Simulation summary

We ran hybrid DFT (HSE06) on hole carriers in Pt₂Nd₂O₇ in Fd3̄m, cubic and found that its max. power factor/τ (T = 300 K) is 25 ×10¹⁰ W/(m K² s), its max. power factor/τ (T = 600 K) is 34 ×10¹⁰ W/(m K² s) and its max. power factor/τ (T = 900 K) is 36 ×10¹⁰ W/(m K² s).
When Zn₉Pd₂Zr₃ in Immm, orthorhombic is calculated with DFT (r2SCAN), the plasma frequency is 2.97 eV, the root mean square (RMS) electron velocity on the Fermi surface is 4.02 ×10⁵ m/s, the ρ_0λ product is 24.1 ×10⁻¹⁶ Ω m², the lowest plasma frequency ω_p is 2.50 eV, the maximum plasma frequency is 3.55 eV and the product of resistivity and electron mean free path along the most favourable axis is 18.1 ×10⁻¹⁶ Ω m².
When Ni₄CoZr in F4̄3m, cubic (external pressure of 2.5 GPa) is calculated with HSE12s (remark: doubtful: the run may have ended in a false, metastable or unconverged electronic or spin state), the volume per atom is 12.6 Å^3/atom.
When CaNaP₃O₉ in P1̄, triclinic is calculated with DFT (r2SCAN), the ⟨V_Bader⟩(Na) is 8.4 Å^3, the ⟨V_Bader⟩(Ca) is 11.8 Å^3, the ⟨V_Bader⟩(P) is 2.9 Å^3 and the ⟨V_Bader⟩(O) is 16.1 Å^3.
When ordered In₀.₂₅Ga₀.₇₅N in Amm2, orthorhombic (-1% equibiaxial strain in (001)) is calculated with DFT (r2SCAN), the theoretical energy band gap is 1.16 eV. When In0.25Ga0.75N (alloy, wurtzite, P63mc) is measured, the band gap is 2.71 eV (film, spectroscopic ellipsometry).
We ran r2SCAN+rVV10 with HSE06 band edges on a N substitutional on Te in CdCu₂GeTe₄ in I4̄2m, tetragonal (growth conditions most conducive to defect formation) and found that its defect formation enthalpy with the Fermi energy at midgap is 2.81 eV.
When SrCaCoP₂O₈ in P1̄, triclinic is calculated with r2SCAN+U (remark: without LO-TO splitting), the highest Γ-point phonon frequency is 1140 cm-1.
We ran DFT-PBEsol on Zr3TiSb2As2 in P-3m1 (P3m1 order with 5% unlike pairs) (remark: doubtful: a label or description may not fit the structure that was computed) and found that its enthalpy of formation is -0.98 eV/atom.
When KOH in Cmc2₁, orthorhombic is calculated with r2SCAN+rVV10, the volume per atom is 13.2 Å^3/atom. In the lab, KOH (P21/c) shows a volume of 14.04 Å³/atom (diffraction).
When a N substitutional on O (next to 2 H) in H₂FePO₅ in C2/c, monoclinic (N doping level: 10%) is calculated with PBEsol+DMFT (remark: not the ground state), the maximum long-time d-shell magnetic moment in the paramagnetic phase is 4.420 μB and the highest instantaneous on-site magnetic moment of the d electrons is 4.487 μB.
We ran DFT-PBEsol on Bi₄Ba₃O₁₂ in Im3̄m, cubic and found that its G is 70 GPa and its elastic modulus is 175 GPa.
We ran DFT-PBEsol on MAX-phase GaNb₂C and found that its mean density of states in a window of roughly ±0.2 eV centred on E_F is 0.426 states/eV per atom.
We ran hybrid DFT (HSE06) on a Sc–F defect pair (Sc_Hf–F_O) in HfO₂ in Pca2₁, orthorhombic and found that its total magnetic moment in charge state +1 is 1 μB, its total magnetic moment in charge state 0 is 0 μB and its total magnetic moment in charge state -2 is 0 μB.
We ran DFT (r2SCAN) on Zr3ZnS in Cmcm and found that its imaginary part of the interband dielectric function at 0.5 eV is 65, its imaginary part of the interband dielectric function at 0.75 eV is 31, its imaginary part of the interband dielectric function at 1 eV is 27, its imaginary part of the interband dielectric function at 1.25 eV is 25, its imaginary part of the interband dielectric function at 1.5 eV is 22 and its imaginary part of the interband dielectric function at 2 eV is 18.
When the (111) surface of tau-boride Co₂₁Nb₂B₆ (outermost layer 3 Co, subsurface 3 Co and 3 B) is calculated with DFT (r2SCAN), the out-of-plane displacement of outer cobalt atoms (positive away from the slab centre) is -0.01 Å.
When Sr3Zn4Ge4 in Immm is calculated with DFT (r2SCAN), the imaginary part of the interband dielectric function at 0.5 eV is 20, the imaginary part of the interband dielectric function at 0.75 eV is 16, the imaginary part of the interband dielectric function at 1 eV is 19, the imaginary part of the interband dielectric function at 1.25 eV is 17, the imaginary part of the interband dielectric function at 1.5 eV is 17 and the imaginary part of the interband dielectric function at 2 eV is 27.
We ran DFT (r2SCAN) on AuTi in P4/mmm, tetragonal and found that its ρλ along the worst axis is 9.46 ×10⁻¹⁶ Ω m².
When Pt₆MnTi in P4/mmm, tetragonal is calculated with DFT (r2SCAN), the elastic modulus c11 is 344 GPa, the elastic modulus c12 is 188 GPa, the elastic modulus c13 is 191 GPa, the elastic modulus c33 is 343 GPa, the elastic modulus c44 is 126 GPa and the elastic modulus c66 is 122 GPa.
When ZnBa₂Si₂S₇ in C2/c, monoclinic (600 K) is calculated with r2SCAN+rVV10, the percentage ratio of third-order to harmonic forces under classical thermal sampling is 25, the Γ_4ph as a percentage of Γ_total for heat-carrying phonons is 11 and the coherences' conductivity κ_C as a percentage of total lattice thermal conductivity is 19.
When Zr₄Mg in I4/m, tetragonal is calculated with DFT (r2SCAN), the reflectivity for light of wavelength 450 nm is 54 %, the reflectivity for light of wavelength 550 nm is 58 %, the reflectivity for light of wavelength 633 nm is 61 % and the reflectivity for light of wavelength 650 nm is 62 %.
We ran DFT (r2SCAN) on AuLaAs₂ in P4/nmm, tetragonal and found that its PDOS(E_F) of lanthanum 5d orbitals per eV per atom of La is 0.13, its PDOS(E_F) of lanthanum 4f orbitals per eV per atom of La is 0.062, its PDOS(E_F) of gold 5d orbitals per eV per atom of Au is 0.069, its PDOS(E_F) of arsenic 4s orbitals per eV per atom of As is 0.021 and its PDOS(E_F) of arsenic 4p orbitals per eV per atom of As is 0.30.
When Cs3Cd2F7 in I4/mmm is calculated with r2SCAN shifted to the HSE06 gap, the n(0) is 1.55, the electronic dielectric constant is 2.39, the real refractive index (589 nm) is 1.56, the Δn(λ → ∞) is 0.003, the birefringence at a wavelength of 589 nm is 0.003 and the Abbe number V_d is 74.
When AlInBaO₄ in I4mm, tetragonal is calculated with vdW-DF-cx, the lowest zone-center optical phonon frequency (negative if imaginary) is -94.73 cm-1.
When PbLi₂P₂O₇ in R32, rhombohedral is calculated with DFT (r2SCAN), the splitting of the top two valence bands is 0.48 eV.
When C14 Al₂Hf is calculated with DFT (r2SCAN), the electric field gradient (EFG) V_zz at hafnium nuclei is -2.82 ×10²¹ V/m², the EFG asymmetry parameter η at the Hf site is 0.00, the Hf quadrupolar coupling constant C_Q (absolute value) is 230 MHz and the position of the highest-frequency peak in the hafnium NQR spectrum is 49.3 MHz.
We ran vdW-DF on PtZrHfSe₃STe₂ in Cm, monoclinic (remark: doubtful: the gap is so narrow that the bands may be inverted) and found that its harmonic mean of the directional hole effective masses is 0.323 m0.
We ran DFT (r2SCAN) on Al₈CoFe₂ in C2/m, monoclinic and found that its max. atomic-sphere spin moment m_s is 1.30 μB.
When cubic CeO₂(111) grown on cubic BaF₂(111) is calculated with r2SCAN+rVV10, the work of separation is 0.46 J/m², the d_min (film–substrate) is 2.30 Å and the dipole potential step across the interface is 0.85 eV.
We ran hybrid DFT (HSE06) on La2ZnScS5 in Cmc21 and found that its theoretical energy band gap is 0.00 eV.
When C₁₄H₁₀N₄O₄ in P1̄, triclinic (external pressure of 1 GPa) is calculated with r2SCAN+D3(BJ), the volume per atom is 9.5 Å^3/atom. In the lab, C14H10N4O4 (P-1) at ambient pressure shows a volume of 10.53 Å³/atom (298 K, diffraction).
We ran DFT (r2SCAN) on Cu2ZnO4 in I41/amd (at 300 K) and found that its percentage ratio of third-order to harmonic forces under classical thermal sampling is 17, its Γ_4ph as a percentage of Γ_total for heat-carrying phonons is 7 and its coherences' conductivity κ_C as a percentage of total lattice thermal conductivity is 2.
When A7 P in R3̄m, rhombohedral is calculated with r2SCAN+rVV10, the PDOS(E_F) of phosphorus 3p orbitals per eV per atom of P is 0.095.